DFT results

Formula	Symmetry	System	measured	Method	Result
antifluorite Li2Se	Fm-3m	P = 6 GPa	-	GW (G₀W₀@PBEsol)	theoretical smallest direct gap 5.582 eV
ScIn2N3	Cmc21	(100) surface, 16.0 Å film	-	HSE06	theoretical smallest direct gap 2.407 eV
anatase TiO2	-	C2/c before relaxation	smallest direct gap = 3.5 eV (anatase)	WC	theoretical smallest direct gap 2.402 eV
InGaSe2	-	sheet	-	PBE0@PBE	theoretical smallest direct gap 3.129 eV
wurtzite ZnTe	P63mc	-	ZnTe (P63mc): band gap = 2.3 eV (nanostructure, micro-photoluminescence of single nanowires at room temperature)	LDA	theoretical smallest direct gap 1.325 eV
2H-InCuO2	-	P = 8 GPa	-	GW (G₀W₀@PBE)	theoretical smallest direct gap 2.155 eV
B3N2P	I-4m2	under biaxial strain of +1% in the (100) plane	-	PBEsol	theoretical smallest direct gap 1.410 eV
zinc-blende ZnS	F-43m	P = 7.5 GPa	ZnS (sphalerite, F-43m) at ambient pressure: band gap = 3.7 eV (0 K)	GW (G₀W₀@PBEsol)	theoretical smallest direct gap 3.741 eV
Sr2NI	R-3m	(11-20) surface, 5.9 Å film	-	PBEsol	theoretical smallest direct gap 0.455 eV
MnGeO3 ilmenite	-	P = 5 GPa	MnGeO3 (R-3) at ambient pressure: ordered moment = 4.6 μB (for Mn, 4.2 K, time-of-flight neutron powder diffraction)	HSE06	theoretical smallest direct gap 3.748 eV; largest spin moment on one atom 4.549 μB
SnZr2HfSe8	I-4	-	-	HSE06@PBE	theoretical smallest direct gap 1.593 eV
α-AlCuCl4	-	[001], [110] shear strain component = +3%	unstrained AlCuCl4 (P-42c): optical gap = 4.39 eV (powder, diffuse reflectance)	r2SCAN	theoretical smallest direct gap 3.258 eV
LiInBr2I2	P2/m	sheet, 1 layer	-	HSE06@PBE	theoretical smallest direct gap 2.654 eV
PtCs2I6	Fm-3m	-	optical gap = 1.3 eV (powder, UV-vis-NIR with integrating sphere)	HSE06@PBE	theoretical smallest direct gap 1.303 eV
PdLi2O2	Immm	constrained to the Li2CuO2 lattice	-	r2SCAN	theoretical smallest direct gap 2.216 eV
CuAu-ordered Al0.5In0.5As	P-4m2	ε = +1.6% along [110], all other strain components zero	-	GLLB-SC	theoretical smallest direct gap 1.349 eV